Calculated properties

We ran r2SCAN on La₃MoN₅ (space group I4/mcm, No. 140) and found that its E_hull is 12 meV/atom, its cohesion energy is 5.99 eV/atom and its density is 6.85 g/cm^3. When an antimony vacancy in Ag₂BiSbSe₄ (space group Imma, No. 74) (in the growth limit that most favours this defect) is calculated with r2SCAN with HSE06 band edges, the formation energy at the VBM for charge state 0 is 0.36 eV, the formation energy at the VBM for charge state -1 is 0.36 eV, the formation energy at the VBM for charge state -2 is 0.37 eV and the formation energy at the VBM for charge state -3 is 0.38 eV. We ran r2SCAN+U on Mg₂FePtO₆ (space group R3, No. 146) (temperature: 600 K) and found that its phononic part of the thermal conductivity for heat flow along the crystallographic a axis is 4.3 W m-1 K-1, its b-axis lattice thermal conductivity is 4.3 W m-1 K-1 and its κ_ph ∥ c is 3.9 W m-1 K-1. We ran SevenNet-l3i5 (machine-learned potential) on a TiV₃(100) slab (space group P4/nmm, No. 129) (slab thickness = 8.9 Å) and found that its specific surface energy is 2.1 J/m2. We ran r2SCAN+rVV10 with HSE06 band edges on a silicon vacancy in Ba₃Si₂As₄ (space group C2/c, No. 15) (in the growth limit that most favours this defect) (remark: further charges may be stable) and found that its midgap formation energy is 1.62 eV. When C10H10Br2Cl4CuN2 (space group C2/c) is calculated with r2SCAN+rVV10, the calculated band gap is 1.2 eV. When P2O5 (space group Pnma) is calculated with r2SCAN, the average volume per atom is 9 A^3/atom. In the lab, P2O5 (R3c) shows a volume of 14.48 Å³/atom (diffraction). We ran r2SCAN+DMFT at 600 K with a fixed double counting on Ti₈Ta₁₈Mn (space group Im-3m, No. 229) (double counting: fixed, bands: r2scan, kelvin: 600) and found that its magnetic-ion contribution to the states at the poorer edge of the DMFT gap (0 if there is no gap or a wide band sets it) is 0.00 %.